According to RS-DDH, Fr2ZrH6 (P-3m1, trigonal) has a theoretical bandgap of 3.48 eV.
According to HSE06, Sn2HfO4 (P42/mbc, tetragonal) has a theoretical bandgap of 2.71 eV.
According to TPSSh, C2BiO3 (C2/m, monoclinic) (biaxially strained by -0.8% in the (100) plane) has a theoretical bandgap of 3.24 eV.
At the optB88-vdW level, Cd5SnS4Se2 (P-3m1, trigonal) (in the Pb5SnS4Se2 lattice) shows a theoretical bandgap of 0.00 eV.
At the HSE06 level, C12H14CoN4O6 (P-1, triclinic) shows a theoretical bandgap of 3.17 eV.
At the r2SCAN level, SmMn2Si2 (I4/mmm, tetragonal) (remark: 4f levels left out) shows a theoretical bandgap of 0.00 eV.
At the r²SCAN+D3(BJ) level, monoclinic ferrocene (C10H10Fe) (at 4 GPa) shows a theoretical bandgap of 3.09 eV.
At the HSE06 level, SrTi2O5 (C2, monoclinic) shows a theoretical bandgap of 3.55 eV.
According to HSE06, a random alloy of TiO1.938Se0.062 (Pbca) has a theoretical bandgap of 2.12 eV.
According to r²SCAN+rVV10, BiNiO2F (P4mm, tetragonal) has a theoretical bandgap of 0.51 eV.
At the PBEsol level, the (001) face of MgScZn3 (Cmcm, orthorhombic) (film thickness 4.3 Å) shows a theoretical bandgap of 0.00 eV.
At the HSE06 level, Mg4ZnCdO6 (C2/m, monoclinic) shows a theoretical bandgap of 4.17 eV.
According to HSE06, LiY4CuO8 (Cmmm, orthorhombic) has a theoretical bandgap of 2.10 eV.
Experimentally, CaSnN2 (R-3m) has a band gap of 2.3 eV (UV-vis diffuse reflectance). At the HSE06 level, CaSnN2 (R-3m) shows a theoretical bandgap of 2.77 eV.
At the HSE06 level, YInS2 (R3m) shows a theoretical bandgap of 1.47 eV.
At the r2SCAN level, VFeAs2 (P21/m, monoclinic) shows a theoretical bandgap of 0.00 eV.